{"formula": "Rb2CuMoF6", "sg": "No. 225", "xc": "DFT-PBE", "mean atomic volume [A^3/atom]": 16.4}
{"formula": "NaSmSe2", "sg": "No. 166", "xc": "r2SCAN+rVV10", "mean atomic volume [A^3/atom]": 26.2}
{"formula": "Li", "sg": "Im-3m", "case": "+0.8% biaxial strain in the (001) plane", "experiment": "unstrained Li (Im-3m): volume 21.61 Å³/atom (293 K, diffraction)", "xc": "DFT-r2SCAN", "mean atomic volume [A^3/atom]": 20.9}
{"formula": "TaO2(OCN)", "sg": "Pc", "xc": "rVV10", "mean atomic volume [A^3/atom]": 15.1}
{"formula": "HoAgSe2", "sg": "No. 14", "xc": "DFT-r2SCAN", "mean atomic volume [A^3/atom]": 22.8}
{"formula": "Sr2NCl", "sg": "No. 166", "experiment": "volume 22.81 Å³/atom (diffraction)", "xc": "PBE+D3", "mean atomic volume [A^3/atom]": 23.0}
{"formula": "Mg5Ni3Sb", "sg": "No. 3", "case": "NM calculation", "xc": "DFT-r2SCAN", "mean atomic volume [A^3/atom]": 16.8}
{"formula": "NaFe2PN4", "sg": "Pmn21", "xc": "DFT-r2SCAN", "mean atomic volume [A^3/atom]": 11.2}
{"formula": "MgO", "experiment": "volume 9.44 Å³/atom (diffraction)", "xc": "DFT-HSE06", "mean atomic volume [A^3/atom]": 9.3}
{"formula": "Li2SrTe2", "sg": "No. 164", "xc": "DFT-HSE06", "mean atomic volume [A^3/atom]": 28.7}
{"formula": "Ce2SbN2", "sg": "No. 139", "xc": "DFT-PBE", "mean atomic volume [A^3/atom]": 21.2}
{"formula": "antifluorite Mg2Ge", "sg": "No. 225", "xc": "DFT-HSE06", "mean atomic volume [A^3/atom]": 21.7}
{"formula": "zircon-type LuVO4", "sg": "No. 141", "experiment": "volume 12.80 Å³/atom (298 K, diffraction)", "xc": "DFT (LDA)", "mean atomic volume [A^3/atom]": 12.2}
{"formula": "Li2PdH2", "sg": "No. 139", "xc": "DFT-r2SCAN", "mean atomic volume [A^3/atom]": 9.8}
{"formula": "PtZnSn", "sg": "F-43m", "xc": "DFT-PBE", "mean atomic volume [A^3/atom]": 20.2}
{"formula": "cubic Laves phase LaRh2", "experiment": "volume 18.63 Å³/atom (diffraction)", "xc": "DFT-r2SCAN", "mean atomic volume [A^3/atom]": 18.7}